Calculated properties

formula & symmetry & functional & result & lab value \\
\hline
CoFeN₂ & R3m, rhombohedral & r²SCAN & convex hull distance ΔE_hull 139 meV per atom; cohesive energy per atom 4.72 eV/atom; total DOS at the Fermi energy 0.52 per eV per atom; band-structure Sommerfeld coefficient γ_band 4.92 mJ/(mol K²); density ρ 5.79 g/cc & - \\
BaPdZnGe₂ & I4̄m2, tetragonal & r²SCAN & convex hull distance ΔE_hull 58 meV per atom; cohesive energy per atom 3.63 eV/atom; total DOS at the Fermi energy 0.36 per eV per atom; band-structure Sommerfeld coefficient γ_band 4.20 mJ/(mol K²); density ρ 7.07 g/cc & - \\
ZrTi2B6 & P6/mmm & r²SCAN & convex hull distance ΔE_hull 39 meV per atom; cohesive energy per atom 6.86 eV/atom; total DOS at the Fermi energy 0.11 per eV per atom; band-structure Sommerfeld coefficient γ_band 2.34 mJ/(mol K²); density ρ 5.07 g/cc & - \\
ScMgInSn & Pmmm & r²SCAN & convex hull distance ΔE_hull 41 meV per atom; cohesive energy per atom 3.27 eV/atom; total DOS at the Fermi energy 0.45 per eV per atom; band-structure Sommerfeld coefficient γ_band 4.20 mJ/(mol K²); density ρ 5.67 g/cc; ΔH_f (incl. SOC) -0.419 eV/atom & - \\
CuAuSb₃ & P6̄c2, hexagonal & r²SCAN & convex hull distance ΔE_hull 136 meV per atom; cohesive energy per atom 2.89 eV/atom; total DOS at the Fermi energy 0.41 per eV per atom; band-structure Sommerfeld coefficient γ_band 4.80 mJ/(mol K²); density ρ 9.19 g/cc; ΔH_f (incl. SOC) 0.101 eV/atom & - \\
HfAgZn4 & P4/mmm & r²SCAN & convex hull distance ΔE_hull 69 meV per atom; cohesive energy per atom 2.63 eV/atom; total DOS at the Fermi energy 0.32 per eV per atom; band-structure Sommerfeld coefficient γ_band 4.62 mJ/(mol K²); density ρ 9.68 g/cc; ΔH_f (incl. SOC) -0.110 eV/atom & - \\
Hf₂VFe₅B₂ & P4/mbm, tetragonal & r²SCAN & convex hull distance ΔE_hull 182 meV per atom; cohesive energy per atom 5.59 eV/atom; total DOS at the Fermi energy 0.36 per eV per atom; band-structure Sommerfeld coefficient γ_band 8.6 mJ/(mol K²); density ρ 10.55 g/cc; ΔH_f (incl. SOC) -0.283 eV/atom & - \\
CaAgIn₃ & I4mm, tetragonal & r²SCAN & convex hull distance ΔE_hull 34 meV per atom; cohesive energy per atom 2.78 eV/atom; total DOS at the Fermi energy 0.29 per eV per atom; band-structure Sommerfeld coefficient γ_band 3.40 mJ/(mol K²); density ρ 6.44 g/cc & - \\
Rb2CeSnTe4 & P2/m & r2SCAN+rVV10 & convex hull distance ΔE_hull 57 meV per atom; cohesive energy per atom 3.57 eV/atom; total DOS at the Fermi energy 1.12 per eV per atom; band-structure Sommerfeld coefficient γ_band 21.12 mJ/(mol K²); density ρ 5.11 g/cc; ΔH_f (incl. SOC) -1.121 eV/atom & - \\
Fe2CoNiN & P4/mmm & r²SCAN & convex hull distance ΔE_hull 103 meV per atom; cohesive energy per atom 4.76 eV/atom; total DOS at the Fermi energy 0.53 per eV per atom; band-structure Sommerfeld coefficient γ_band 6.20 mJ/(mol K²); density ρ 7.65 g/cc & - \\
Zr₃RhO & Cmcm, orthorhombic & r²SCAN & convex hull distance ΔE_hull 0.0 meV per atom; cohesive energy per atom 6.62 eV/atom; total DOS at the Fermi energy 0.46 per eV per atom; band-structure Sommerfeld coefficient γ_band 5.45 mJ/(mol K²); density ρ 7.76 g/cc & - \\
SrGaGe & Imm2 & r²SCAN & convex hull distance ΔE_hull 20 meV per atom; cohesive energy per atom 3.45 eV/atom; total DOS at the Fermi energy 0.37 per eV per atom; band-structure Sommerfeld coefficient γ_band 2.61 mJ/(mol K²); density ρ 5.12 g/cc & - \\
NiPt & Pmmm, orthorhombic & r²SCAN & convex hull distance ΔE_hull 63 meV per atom; cohesive energy per atom 5.24 eV/atom; total DOS at the Fermi energy 1.09 per eV per atom; band-structure Sommerfeld coefficient γ_band 5.16 mJ/(mol K²); density ρ 15.94 g/cc; ΔH_f (incl. SOC) -0.063 eV/atom & NiPt (P4/mmm): formation enthalpy = -19 kJ/mol (298 K, calorimetry); Pt0.5Ni0.5 (alloy, disordered fcc, Fm-3m): Sommerfeld coefficient = 12.81 mJ/(mol K²) (polycrystal, disordered, low-temperature specific heat) \\
Sr₂MnNpS₆ & P2₁/c, monoclinic & r²SCAN & convex hull distance ΔE_hull 58 meV per atom; cohesive energy per atom 4.63 eV/atom; total DOS at the Fermi energy 0.05 per eV per atom; band-structure Sommerfeld coefficient γ_band 1.1 mJ/(mol K²); density ρ 4.70 g/cc; ΔH_f (incl. SOC) -1.747 eV/atom & - \\
AgSc₂InTe₄ & Cmcm, orthorhombic & r2SCAN+rVV10 & convex hull distance ΔE_hull 112 meV per atom; cohesive energy per atom 3.93 eV/atom; total DOS at the Fermi energy 0.03 per eV per atom; band-structure Sommerfeld coefficient γ_band 0.56 mJ/(mol K²); density ρ 6.03 g/cc; ΔH_f (incl. SOC) -0.890 eV/atom & - \\
La₂Pd₆Cu & C2/m, monoclinic & r²SCAN & convex hull distance ΔE_hull 57 meV per atom; cohesive energy per atom 4.73 eV/atom; total DOS at the Fermi energy 0.28 per eV per atom; band-structure Sommerfeld coefficient γ_band 6.03 mJ/(mol K²); density ρ 9.65 g/cc & - \\
Y2Ag3 & I4/mmm & r²SCAN & convex hull distance ΔE_hull 18 meV per atom; cohesive energy per atom 3.67 eV/atom; total DOS at the Fermi energy 0.63 per eV per atom; band-structure Sommerfeld coefficient γ_band 7.45 mJ/(mol K²); density ρ 7.45 g/cc & - \\
Sr₃Ga₅ & Cmcm, orthorhombic & r²SCAN & convex hull distance ΔE_hull 33 meV per atom; cohesive energy per atom 2.99 eV/atom; total DOS at the Fermi energy 0.27 per eV per atom; band-structure Sommerfeld coefficient γ_band 5.04 mJ/(mol K²); density ρ 5.04 g/cc & - \\
Mn₁₆SiC₄ & C2/m, monoclinic & r²SCAN & convex hull distance ΔE_hull 54 meV per atom; cohesive energy per atom 4.19 eV/atom; total DOS at the Fermi energy 0.39 per eV per atom; band-structure Sommerfeld coefficient γ_band 19.1 mJ/(mol K²); density ρ 6.66 g/cc & - \\
La₃Pt₂Ge₄ & C2/m, monoclinic & r²SCAN & convex hull distance ΔE_hull 85 meV per atom; cohesive energy per atom 5.32 eV/atom; total DOS at the Fermi energy 0.49 per eV per atom; band-structure Sommerfeld coefficient γ_band 10.53 mJ/(mol K²); density ρ 8.91 g/cc; ΔH_f (incl. SOC) -1.021 eV/atom & - \\
Ce₂UOs₃ & R3̄m, rhombohedral & r²SCAN & convex hull distance ΔE_hull 0.0 meV per atom; cohesive energy per atom 6.61 eV/atom; total DOS at the Fermi energy 1.03 per eV per atom; band-structure Sommerfeld coefficient γ_band 14.64 mJ/(mol K²); density ρ 15.29 g/cc; ΔH_f (incl. SOC) -0.329 eV/atom & - \\
Y₂CuS & Cmcm, orthorhombic & r²SCAN & convex hull distance ΔE_hull 0.0 meV per atom; cohesive energy per atom 5.05 eV/atom; total DOS at the Fermi energy 0.50 per eV per atom; band-structure Sommerfeld coefficient γ_band 4.72 mJ/(mol K²); density ρ 5.27 g/cc & - \\
Mo2NiRu & P4/mmm & r²SCAN & convex hull distance ΔE_hull 36 meV per atom; cohesive energy per atom 5.55 eV/atom; total DOS at the Fermi energy 0.65 per eV per atom; band-structure Sommerfeld coefficient γ_band 6.16 mJ/(mol K²); density ρ 10.65 g/cc & - \\
Ag₃Zn₈Ga₂ & R3̄m, rhombohedral & r²SCAN & convex hull distance ΔE_hull 105 meV per atom; cohesive energy per atom 1.94 eV/atom; total DOS at the Fermi energy 0.28 per eV per atom; band-structure Sommerfeld coefficient γ_band 8.5 mJ/(mol K²); density ρ 7.80 g/cc & - \\
La2Ir3PdAs4 & P-4m2 & r²SCAN & convex hull distance ΔE_hull 28 meV per atom; cohesive energy per atom 5.41 eV/atom; total DOS at the Fermi energy 0.50 per eV per atom; band-structure Sommerfeld coefficient γ_band 11.9 mJ/(mol K²); density ρ 11.02 g/cc; ΔH_f (incl. SOC) -0.926 eV/atom & - \\
Ag4ZnGa & Pnma & r²SCAN & convex hull distance ΔE_hull 0.0 meV per atom; cohesive energy per atom 2.67 eV/atom; total DOS at the Fermi energy 0.22 per eV per atom; band-structure Sommerfeld coefficient γ_band 3.12 mJ/(mol K²); density ρ 9.55 g/cc & - \\
Zn₂Ga₆Sn & P4/mmm, tetragonal & r²SCAN & convex hull distance ΔE_hull 145 meV per atom; cohesive energy per atom 2.44 eV/atom; total DOS at the Fermi energy 0.32 per eV per atom; band-structure Sommerfeld coefficient γ_band 6.75 mJ/(mol K²); density ρ 6.71 g/cc; ΔH_f (incl. SOC) 0.146 eV/atom & - \\
CaCo2Sn2 & C2/m & r²SCAN & convex hull distance ΔE_hull 219 meV per atom; cohesive energy per atom 3.72 eV/atom; total DOS at the Fermi energy 0.49 per eV per atom; band-structure Sommerfeld coefficient γ_band 5.75 mJ/(mol K²); density ρ 6.41 g/cc; ΔH_f (incl. SOC) -0.110 eV/atom & - \\
Ba3Ga2Sn4 & C2/m & r²SCAN & convex hull distance ΔE_hull 28 meV per atom; cohesive energy per atom 3.41 eV/atom; total DOS at the Fermi energy 0.13 per eV per atom; band-structure Sommerfeld coefficient γ_band 2.70 mJ/(mol K²); density ρ 5.85 g/cc; ΔH_f (incl. SOC) -0.655 eV/atom & - \\
K2MnS3 & Cmcm & r2SCAN+rVV10 & convex hull distance ΔE_hull 53 meV per atom; cohesive energy per atom 3.54 eV/atom; total DOS at the Fermi energy 0.06 per eV per atom; band-structure Sommerfeld coefficient γ_band 0.90 mJ/(mol K²); density ρ 2.57 g/cc & - \\
ScZr5Zn4 & P4/mmm & r²SCAN & convex hull distance ΔE_hull 47 meV per atom; cohesive energy per atom 4.06 eV/atom; total DOS at the Fermi energy 0.45 per eV per atom; band-structure Sommerfeld coefficient γ_band 10.5 mJ/(mol K²); density ρ 6.49 g/cc & - \\
LaPtSn₂ & P2₁/m, monoclinic & r²SCAN & convex hull distance ΔE_hull 0.0 meV per atom; cohesive energy per atom 4.98 eV/atom; total DOS at the Fermi energy 0.36 per eV per atom; band-structure Sommerfeld coefficient γ_band 3.36 mJ/(mol K²); density ρ 9.37 g/cc; ΔH_f (incl. SOC) -0.933 eV/atom & - \\